First-principles data

LAK gives SrBa3Po4 (Pm-3m) a calculated smallest direct gap of 1.830 eV.

HSE12s gives SnSrK2Te4 (I-42m) a calculated smallest direct gap of 1.788 eV.

MS2 gives BiOsNb (F-43m) (lattice fixed to that of NbOsSb) a calculated smallest direct gap of 1.577 eV.

GGA-PBEsol gives 2H-CuGaO2 (P63/mmc) a calculated smallest direct gap of 1.659 eV. In the lab, CuGaO2 (Pna21) shows a band gap of 1.47 eV (powder, diffuse reflectance absorption edge).

SCAN gives cubic CsPbCl3 (Pm-3m) (-2% biaxial strain in the (001) plane) a calculated smallest direct gap of 2.016 eV.

r²SCAN gives strontium hafnate (Cmcm) ((001) biaxial strain, ε = -1%) a calculated smallest direct gap of 4.536 eV. In experiments on SrHfO3 (Pnma), the band gap is 6.1 eV (film, spectroscopic ellipsometry).

HSE predicts that Y3AlN4 (R3m) (on the lattice of In3AlN4) has a calculated smallest direct gap of 3.514 eV.

sX-LDA predicts that AlScPAs (R3m) has a calculated smallest direct gap of 1.879 eV.